| Crystal | Space group | System | experimental value | Theory | Remark | Result |
|---|---|---|---|---|---|---|
| LiTaO3 | Pnma | - | - | r²SCAN | - | elastic constant C11 471 GPa; elastic constant C12 21.9 GPa; elastic constant C13 90.7 GPa; elastic constant C22 57.7 GPa; elastic constant C23 37.4 GPa; elastic constant C33 264 GPa |
| ZnAlSbTe | Pmm2 | carriers: holes, per-atom: 0.1 | - | r²SCAN | - | superconducting T_c at 0.1 holes/atom (r2SCAN) 0.2 K; anisotropic T_c at a doping of 0.1 holes per atom (r2SCAN) 0.2 K; electron-phonon coupling strength calculated with r2SCAN at a hole concentration of 0.1 per atom 0.35; Allen–Dynes log-average phonon frequency (0.1 holes/atom, r2SCAN) 9.8 meV |
| RbPt2S3 | R-3m | at 600 K | - | r²SCAN | - | frequency at 50% cumulative lattice thermal conductivity for 100 nm grains 69 cm⁻¹; frequency at 90% cumulative lattice thermal conductivity for 100 nm grains 172 cm⁻¹ |
| K2NaIn3Cl6 | C2/m | - | - | r2SCAN+rVV10 | - | nearest-neighbour bond length d(Na–Cl) 2.63 Å; nearest-neighbour bond length d(In–Cl) 2.98 Å; nearest-neighbour bond length d(K–Cl) 3.01 Å |
| Na2MoF5 | No. 123 | - | - | TASK | not the ground state | largest single-site spin moment (m_max) 2.670 μB |
| double perovskite Sr2MgWO6 | No. 87 | Al replacing Mg | - | r2SCAN with HSE06 band edges | further charges may be stable | (0/+) CTL above the VBM 3.84 eV; (0/+) CTL below the CBM 0.62 eV |
| Ni5SnO4(BO3)2 | No. 14 | - | Ni5SnO4(BO3)2 (Pnma): volume 9.66 Å³/atom (diffraction) | r2SCAN+U | - | volume per atom 9.7 Å³/atom |
| Yb(OH)2Cl | No. 62 | temp. 300 K | - | r2SCAN+rVV10 | - | lattice component of thermal conductivity (κ_l) 4.8 W/m·K; κ_L (isotopically pure) 4.9 W/m·K; phonon thermal conductivity κ_ph in grains of size 100 nm 3.5 W/m·K; lattice thermal diffusivity 2.0 mm²/s; C_V/V 2.43 MJ/(m³ K) |
| In2SnS4 | Cmcm | - | - | r²SCAN | - | effective electron mass in the c direction 0.26 m₀; effective mass of electrons along the crystallographic a axis 0.33 m₀; effective electron mass in the b direction 0.37 m₀ |
| tetradymite-type Bi2TeSe2 | - | - | density 7.94 g/cm³ (skippenite, calculated from X-ray cell) | r2SCAN+rVV10 | - | density ρ 7.55 g/cm³; ΔE vs. competing phases 41 meV atom⁻¹; cohesive energy per atom 2.95 eV atom⁻¹ |
| CdSeO4·H2O | P21/c | electrons | - | r2SCAN + spin-orbit coupling | - | thermoelectric power at 600 K and a carrier density of 1e+18 cm⁻³ -477 uV/K; thermoelectric power at 600 K and a carrier density of 1e+19 cm⁻³ -282 uV/K; thermoelectric power at 600 K and a carrier density of 1e+20 cm⁻³ -113 uV/K |
| Li2HfWN4 | No. 7 | - | - | r²SCAN | - | ε_elec from r2SCAN 6.25 |
| β-PbO | No. 57 | temp. 300 K | - | r2SCAN+rVV10 | - | median speed of heat-carrying phonons along the lowest-κ direction 1.0 km s⁻¹; median τ of heat-carrying phonons along the direction of lowest κ 58 ps |
| KPaSb2 | R-3m | - | - | r2SCAN+rVV10 shifted to the HSE06 gap | - | refractive index for 589 nm light polarised normal to the c axis 3.01; index of refraction for c-polarized light (589 nm) 3.23 |
| Zn8TeSe7 | No. 216 | - | - | r²SCAN | - | highest polar longitudinal optical phonon frequency 242 cm⁻¹ |
| KYSSe | R3m | - | - | HSE06 | - | heat of formation -2.05 eV atom⁻¹ |